Q: What does r²SCAN give for AlZnCu2 in P4/mmm, tetragonal?
A: The volume is 13 Å³/atom.

Q: What does HSE06+D3 give for spinel mercury chromium sulfide (remark: D3 may have made this false)?
A: The volume is 19 Å³/atom.

Q: What does revPBE+D3 give for red bronze Mo3KO9?
A: The volume is 14 Å³/atom.
As measured, it has a volume of 13.59 Å³/atom (diffraction).

Task: estimate the r²SCAN result for BaNaClF2 in P4mm, tetragonal.
Answer: volume 23 Å³/atom

Q: What does r²SCAN give for Ni2ScAs2 in P4/nmm, tetragonal?
A: The volume is 15 Å³/atom.

Task: estimate the PET-MAD-S 1.6 (machine-learned potential) result for AlZrB4 in Pmma, orthorhombic (2 + 2 superlattice).
Answer: volume 10 Å³/atom

Task: estimate the HSE06 result for HfAgCuRb2Te4 in C222, orthorhombic.
Answer: volume 34 Å³/atom

Q: What does r²SCAN give for Al3LaO6 in C2/c, monoclinic?
A: The volume is 13 Å³/atom.